First-principles data

Ca2AlGe2 (P4/mbm, no. 127) by PBEsol → ΔEf -0.56 eV/atom
ferroelectric NaNO2 by r2SCAN+rVV10 → ΔEf -0.98 eV/atom [experiment: formation enthalpy -88 kcal/mol (298 K)]
Zr2HfC3 (I4/mmm, no. 139), constrained to the Zr2TaC3 lattice by LDA → N(E) within ~0.2 eV of EF 0.139 states/eV per atom
ZrHf2C3 (Immm, no. 71) by PBE → calculated band gap 0.00 eV
Sr2FeInO5 (Ima2, no. 46) by BEEF-vdW → total magnetic moment per atom 0.00 μB/atom
LiHF2 (R-3m) by r2SCAN → density 2.30 g/cm3, energy relative to the most stable decomposition products -34 meV atom⁻¹, atomisation energy per atom 3.88 eV/atom [experiment: density 2.22 g/cm³]
PbLa2Se4 (I-42d, no. 122) by HSE06 → calculated band gap 2.40 eV [experiment: PbLa2Se4 (I-43d): band gap 1.26 eV (p-type)]
Lu4SnCN2 (P3m1, no. 156) by PBE → average volume per atom 17.1 Å3/atom
Hg2PtF6 (I4/mmm, no. 139) by HSE06 → ΔEf -1.33 eV/atom
Cs2SrI4 (I4/mmm, no. 139) by r2SCAN+rVV10 (remark: without LO-TO splitting) → highest phonon wavenumber at q = 0 (without LO–TO splitting) 100 1/cm
KTh2AsSe3 (Cc, no. 9) by r2SCAN → total magnetic moment per atom 0.00 μB/atom
CaCSe3 (R-3c, no. 167) by PBE (remark: doubtful) → mh* (harmonic average over directions) 1.116 mₑ
HgBrF (Pnma, no. 62) by HSE06 → calculated band gap 3.19 eV
In3Al2PAs4 (Cm, no. 8), Cd substitutional on Al (site 2 of 2), 1 in every 6 substituted by PET-OMat-S (machine-learned potential) → energy of substitution 0.94 eV
AlB2-type NbB2 (P6/mmm, no. 191), uniaxial strain ∥ [11-20]: +2% by PBEsol → resistivity ρ at 300 K 8.6 μΩ-cm [experiment: unstrained NbB2 (P6/mmm): resistivity 12 μΩ cm (295 K, handbook value)]
BInN2 (I-42d, no. 122) by PET-OMat-S (machine-learned potential) (remark: without LO-TO splitting) → highest phonon wavenumber at q = 0 (without LO–TO splitting) 799 1/cm
GaSiSe3 (R-3) by HSE06+D3 → calculated band gap 1.67 eV
BaZn2ThO5 (P4/mmm) by r2SCAN, averaged at 300 K → ⟨mh*⟩ 1.13 mₑ
GdTaWB6 (P6mm, no. 183) by PBE → max. atomic moment 6.83 Bohr magnetons, μ0M 0.89 T, unsigned degree of spin polarisation at EF 17 %, energy gain of the FM state over the most stable alternative spin configuration 0.0 meV per magnetic atom
LaPt4Si2 (Cmmm), no spin by PBE → density 13.07 g/cm3, atomisation energy per atom 5.91 eV/atom, density of states at the Fermi energy 0.94 per eV per atom
CoIr5 (P4/nmm, no. 129) by r2SCAN → ΔEf 0.02 eV/atom
RbPb2PBr2 (P-6m2, no. 187), under biaxial strain of -2% in the (0001) plane by PBEsol → E(ε) − E(0) 4.222 meV atom⁻¹, mean biaxial stress (tension positive) -1.060 GPa
zinc-blende MgSe by MACE-MPA-0 (machine-learned potential) → energy difference ΔE vs. the rock salt (B1) structure -17.84 meV atom⁻¹
Li2MgZnP2 (P-4m2, no. 115) by r2SCANh → calculated lowest direct bandgap 2.18 eV, density 2.75 g/cm3, energy relative to the most stable decomposition products 18 meV atom⁻¹
K2MnCl6 (Fm-3m) by time-dependent LDA → main peak position of the TDDFT energy-loss function 23.5 eV
K2TeO3 (P-3, no. 147) by r2SCANh → average volume per atom 20.0 Å3/atom [experiment: volume 20.11 Å³/atom (diffraction)]
GdScCBr (R3m, no. 160) by r2SCAN → density 6.33 g/cm3, energy relative to the most stable decomposition products 36 meV atom⁻¹, atomisation energy per atom 5.37 eV/atom, density of states at the Fermi energy 0.31 per eV per atom
Cs2CaBr4 (I4/mmm, no. 139) by HSEsol → calculated band gap 5.49 eV
RbLiMnO2 (Amm2) by PBEsol → total magnetic moment per atom 0.00 μB/atom
B1 ScN, under biaxial strain of +0.75% in the (001) plane by r2SCAN → lowest Γ-point phonon frequency excluding acoustic modes (imaginary reported as negative) 276.1 1/cm
HfTi2N3Cl3 (Pmmn, no. 59) by r2SCAN+rVV10 → ΔEf -1.96 eV/atom
AgAl (I41/amd) by PBEsol → basal-plane resistivity scaling figure of merit (ρ0λ) 8.094 10⁻¹⁶ Ω m², out-of-plane (c-axis) ρλ product 9.414 10⁻¹⁶ Ω m²